First-principles data

- Se<sub>55</sub>Ge<sub>30</sub>Ga<sub>15</sub> glass: r²SCAN+rVV10 (remark: a learned potential made the glass) high-frequency dielectric constant 8.86, ε<sub>s</sub> 17.1
- Ga<sub>2</sub>CaAs<sub>2</sub> (space group No. 194), at 300 K: r²SCAN a-axis lattice thermal conductivity of a single 100 nm grain 5.4 W/(m K), κ<sub>L</sub> ∥ b (within one 100 nm grain) 5.4 W/(m K), κ<sub>L</sub> ∥ c (within one 100 nm grain) 3.7 W/(m K)
- ditantalum silicide (Ta<sub>2</sub>Si) (space group No. 140), -0.8% uniaxial strain along [100]: OFR2 electronic density of states near the Fermi level (within about 0.2 eV) 0.544 states/eV per atom
- MgCrPuO6 (space group P21/c): r²SCAN magnitude of the Cr spin magnetic moment with spin-orbit coupling 0.84 μB, magnitude of the Pu spin magnetic moment with spin-orbit coupling 2.42 μB
- orthorhombic CuSrO<sub>2</sub>, (100)-oriented surface, 3.6 Å film: PBEsol+DMFT calculated bandgap 1.3 eV; vs experimental value: CuSrO2 (Cmcm): optical gap = 1.42 eV (roughly, for light polarised along the Cu–O chains, at 300 K, by optical absorption and photoreflectance, on a single crystal)
- VNi6Si (space group P4/mmm), -1.6% uniaxial strain along [100]: r²SCAN cell volume per atom 11 Å³ per atom
- SrScRuO6 (space group P312), at 300 K: r²SCAN (remark: metallic, and in good metals electrons carry most of the heat; the lattice part leaves out scattering by electrons, so may be too high) lattice component of thermal conductivity (κ<sub>l</sub>) 2.3 W/(m K), phonon thermal conductivity of the isotopically pure crystal 2.3 W/(m K), κ<sub>L</sub> at 100 nm grain size 1.9 W/(m K), lattice component of thermal diffusivity 0.99 mm²/s, isochoric heat capacity per unit volume 2.29 MJ/(m³ K), specific-heat-weighted anharmonic phonon linewidth in percent of frequency 3.9
- CdSbAs (space group No. 160): r²SCAN+rVV10 heat of formation 0.1 eV atom⁻¹
- B2 TiCo (space group Pm-3m): PET-OMATPES (a learned potential that was trained on r²SCAN), at its own relaxed structure and not DFT's heat of formation -0.4 eV atom⁻¹; vs experimental value: formation enthalpy = -82.6 kJ/mol, or -0.428 eV/atom (298 K, direct synthesis calorimetry)
- N<sub>18.18</sub>O<sub>45.45</sub>Si<sub>36.36</sub> glass, chlorine interstitial defect: HSE06 (remark: this method failed its lab check in oxides; a learned potential made the glass; HSE06 spreads holes too much in silica) standard deviation of the (+1/0) trap level above E<sub>V</sub> among sites 0.36 eV, standard deviation of the (0/-1) trap level above E<sub>V</sub> among sites 0.36 eV
- BiYO<sub>3</sub> (space group No. 62), (010)-oriented surface, terminated by a half layer of BiO over O: r²SCAN γ<sub>surf</sub> 0.8 J m⁻²
- SnAg<sub>2</sub>Te<sub>2</sub>Se (space group No. 36): r²SCAN+rVV10 modulus of rigidity 12 GPa, E-modulus 32 GPa